Computed values

With LDA, we obtain for NiAs-type magnesium telluride (compare: structure) a volume in the local-density approximation of 24.99 A^3/atom and an E<sub>f</sub> (LDA) of -0.862 eV atom⁻¹. Experiment gives MgTe (P63mc) a volume of 32.42 Å³/atom (diffraction). Experiment gives MgTe (wurtzite (B4), P63mc) a formation enthalpy of -208 kJ/mol, or -1.08 eV/atom (298 K).